| crystal | symmetry | case | method | calculated widest gap near the Fermi level [eV] | calculated gap between filled and empty levels [eV] | measured |
|---|---|---|---|---|---|---|
| rhombohedral InNaSe2 | R-3m | In-site Ti, Ti doping level: 14.3% | LDA | 0.828 | 0.000 | - |
| cubic CdTe | - | neutral native Te interstitial, simulation box of 32 atoms | r2SCAN+D3(BJ) | 0.837 | 0.837 | undoped CdTe (sphalerite, F-43m): band gap 1.5 eV (at Γ) |
| cubic SnZn4SiO8 | F-43m | - | HSE | 3.280 | 3.280 | - |
| trigonal NaCs2Cl3 | P-3m1 | neutral Na monovacancy, simulation box of 24 atoms | GGA-PBE | 5.008 | 0.000 | - |
| tetragonal ZnPb2O3 | P4mm | - | PBE0 | 3.198 | 3.198 | - |
| GaAl6P5As2 | R3m | Si substituting for As (next to 4 Al), 1 in 6 | GGA-PBE | 0.889 | 0.000 | - |
| WSeS | P-1 | - | PBE+D3(BJ) | 0.875 | 0.875 | WSeS (P3m1): optical gap 1.89 eV (film, 1 layer, 4 K, reflectance contrast and photoluminescence) |
| cubic BiKF6 | Ia-3 | neutral K monovacancy, simulation box of 32 atoms | PBEsol+D3(BJ) | 2.170 | 0.000 | - |